Task: estimate the r²SCAN result for TiMnPt2 [Fm-3m].
Answer: cell volume per atom 15.4 A^3/atom

Q: What does r²SCAN, averaged at 300 K give for Ba2BiNbO6 [Fm-3m]?
A: The direction-averaged hole mass is 0.37 m_0.

Task: estimate the r²SCAN+rVV10 result for Ge4AsTe5 [C2/m].
Answer: mass per unit volume 6.09 g/cc, cohesive energy 3.19 eV per atom and density of states at the Fermi level 0.11 per eV per atom

Q: What does PBEsol give for antifluorite K2Se [Fm-3m]?
A: The cell volume per atom is 36.4 A^3/atom.
Measurements on it find a volume of 37.69 Å³/atom (diffraction).